DFT results

Q: What does r2SCAN+rVV10 give for Rb₂LiCmI₆ (space group Fm-3m, cubic)?
A: The computed fundamental gap including spin–orbit effects is 2.41 eV.

Q: What does r2SCAN+rVV10 give for tetragonal AgGaS₂(110) on top of cubic Si(110)?
A: The work of separation is 1.65 J/m^2, the min. cross-interface atomic distance is 2.17 Å and the interface dipole energy is -0.19 eV.

Task: estimate the r2SCAN+rVV10 result for Sr2LaInN (space group P4/mmm).
Answer: Sr 4d contribution to N(E_F) in states per eV per Sr atom 0.27, La 5d contribution to N(E_F) in states per eV per La atom 0.21, La 4f contribution to N(E_F) in states per eV per La atom 0.025, In 5s contribution to N(E_F) in states per eV per In atom 0.015, In 5p contribution to N(E_F) in states per eV per In atom 0.79 and N 2p contribution to N(E_F) in states per eV per N atom 0.028

Task: estimate the r2SCAN+rVV10 result for tetragonal RuO₂(100) on top of cubic SmRh(110).
Answer: work of separation 3.47 J/m^2, smallest cross-interface atomic separation 2.10 Å and junction contact potential 2.39 eV

As measured, Al2Gd (Fd-3m) has a bulk modulus of 75.3 GPa.
Q: What does LAK give for C15 Al₂Gd?
A: The bulk modulus B is 84 GPa.

Q: What does r2SCAN+rVV10 give for orthorhombic TiSi(001) on top of tetragonal FePt(100), fit 2?
A: The work of separation is 3.88 J/m^2, the smallest cross-interface atomic separation is 2.23 Å and the junction contact potential is -0.765 eV.

Q: What does r2SCAN+rVV10 give for YTlSiS₄ (space group P2₁2₁2₁, orthorhombic)?
A: The shortest Si–S distance is 2.10 Å, the shortest Y–S distance is 2.77 Å and the shortest Tl–S distance is 3.16 Å.

Task: estimate the r²SCAN result for Ni₄Mn (space group Immm, orthorhombic).
Answer: mean Bader basin volume V_Bader of Mn 10.5 Å^3 and mean Bader basin volume V_Bader of Ni 11.3 Å^3

As measured, SmAg2In (Fm-3m) has a volume of 21.45 Å³/atom (diffraction).
Q: What does HSE give for SmAg2In (space group I4/mmm)?
A: The volume per atom is 22.3 A^3/atom.

Task: estimate the r²SCAN result for the (100) surface of L10 MnGa (space group P4/mmm) (ending in half a plane of Ga over Mn).
Answer: sphere-integrated magnetic moment of the topmost manganese atoms 3.87 μ_B

Q: What does r2SCAN+rVV10 give for Mn₆CN₂ (space group I4₁/amd, tetragonal)?
A: The E_f is -0.35 eV/atom.

Task: estimate the r2SCAN+rVV10 with HSE06 band edges result for the tetragonal ZrO₂(101)/tetragonal Ba₂PbO₄(112) heterojunction.
Answer: valence-band edge of ZrO₂ above that of Ba₂PbO₄ -0.82 eV and conduction-band edge of ZrO₂ above that of Ba₂PbO₄ 2.46 eV

Task: estimate the GGA-PBEsol result for AlIn₂BN₄ (space group I-4, tetragonal) (under uniaxial strain of +2% in the [110] direction, other dimensions fixed).
Answer: computed lowest direct band-gap energy E_dir 1.347 eV

Q: What does r2SCAN+rVV10 give for PbH₂F₁₄As₂ (space group P-1, triclinic)?
A: The per-atom electron population of the occupied Pb(6s) states is 1.9, the occupied Pb 6s band center relative to the valence band maximum is -3.36 eV, the per-atom electron population of the occupied Pb(6p) states is 0.6, the occupied Pb 6p band center relative to the valence band maximum is -3.33 eV, the per-atom electron population of the occupied As(4s) states is 0.6 and the occupied As 4s band center relative to the valence band maximum is -8.92 eV.

Q: What does r²SCAN give for glassy Hf₂₃.₆Y₁₁.₆O₆₄.₇ (remark: a learned potential made the glass)?
A: The ε(0) is 19.309.

Task: estimate the r2SCAN+U+rVV10 result for MnBr₂·4H₂O (space group P2₁/c, monoclinic).
Answer: maximum spin moment within an atomic sphere 4.26 μ_B and energy difference E_non-AM − E_AM between the most stable non-altermagnetic and altermagnetic orders -0.3 meV per magnetic atom

Task: estimate the rSCAN result for Al₄Hf₂Zr (space group I4/mmm, tetragonal).
Answer: volume per atom 18.9 A^3/atom

Q: What does r²SCAN give for the point defect Cl_N (site 1 of 3) in ZrHfCN (space group P3m1, trigonal) (substituted fraction x = 1/9)?
A: The lattice parameter a is 3.302 Å, the c-axis length is 16.14 Å, the ⟨d_NN⟩ (dopant site, 6-fold coordination) is 2.597 Å and the volume change per atom is 2.904 %.

Task: estimate the LDA result for HgPb₂CdSTe₃ (space group Pm, monoclinic).
Answer: computed bandgap 0.74 eV

Q: What does r²SCAN give for RuTaP (space group P-62m, hexagonal)?
A: The net magnetization is 0.077 T and the spin polarization ratio at the Fermi level is 3 %.

Q: What does r²SCAN give for RbIO₃ (space group R3m, rhombohedral) (remark: signs depend on the cell's orientation)?
A: The electro-optic coefficient r33 is -6.11 pm/V, the electro-optic coefficient r51 is -4.87 pm/V, the electro-optic coefficient r13 is -4.00 pm/V and the electro-optic coefficient r22 is 2.97 pm/V.

Task: estimate the r2SCAN+rVV10 result for SnSc₃Te₂ (space group C2/m, monoclinic).
Answer: abs. cross section per particle volume (small sphere in water, 400–700 nm) 17 μm²/μm³ and abs. cross section per particle volume (small sphere in water, 700–1350 nm) 6.7 μm²/μm³

Task: estimate the r²SCAN result for Mo₅Ta (space group P4/mmm, tetragonal).
Answer: resistivity × MFP, worst axis 8.17 ×10⁻¹⁶ Ω m²

Task: estimate the r2SCAN+rVV10 result for cubic Na(110) on top of hexagonal ZrB₂(11-20), fit 4.
Answer: work of separation 1.65 J/m^2, smallest cross-interface atomic separation 2.68 Å and junction contact potential -1.23 eV

Task: estimate the HSE result for BiSnTl (space group I4mm, tetragonal).
Answer: computed bandgap 0.00 eV

Q: What does r2SCAN+rVV10 give for NiY₆Sb₂ (space group P-62m, hexagonal)?
A: The volume per atom is 26.8 A^3/atom.

Q: What does r²SCAN give for Re on N-terminated diamond(001)?
A: The interfacial energy per unit area (γ_int) is 3.61 J/m^2.

Q: What does r²SCAN give for Al₄InAg₃Sr₂ (space group P-4m2, tetragonal)?
A: The average Bader charge of Sr is 1.37 e, the average Bader charge of Ag is -1.62 e, the average Bader charge of In is -0.76 e and the average Bader charge of Al is 0.72 e.

Q: What does r²SCAN give for Ru₅WSc₂Si₂ (space group P4/mbm, tetragonal)?
A: The abs. cross section per particle volume (small sphere in water, 400–700 nm) is 7.1 μm²/μm³ and the abs. cross section per particle volume (small sphere in water, 700–1350 nm) is 2.4 μm²/μm³.

Task: estimate the r2SCAN+rVV10 result for HgCaCsBr₅ (space group C2/c, monoclinic).
Answer: mean Bader basin volume V_Bader of Cs 39.0 Å^3, mean Bader basin volume V_Bader of Ca 13.8 Å^3, mean Bader basin volume V_Bader of Hg 26.5 Å^3 and mean Bader basin volume V_Bader of Br 42.0 Å^3

Task: estimate the Stillinger-Weber (force field) result for Hg₂Zn₃CdS₅Se (space group Cm, monoclinic).
Answer: lowest zone-centre optic mode frequency (negative when imaginary) 54.94 1/cm

Q: What does r2SCAN+rVV10 give for PuNa₂Cs₃Br₉ (space group P-3m1, trigonal)?
A: The magnetic moment per atom is 0.00 μ_B/atom.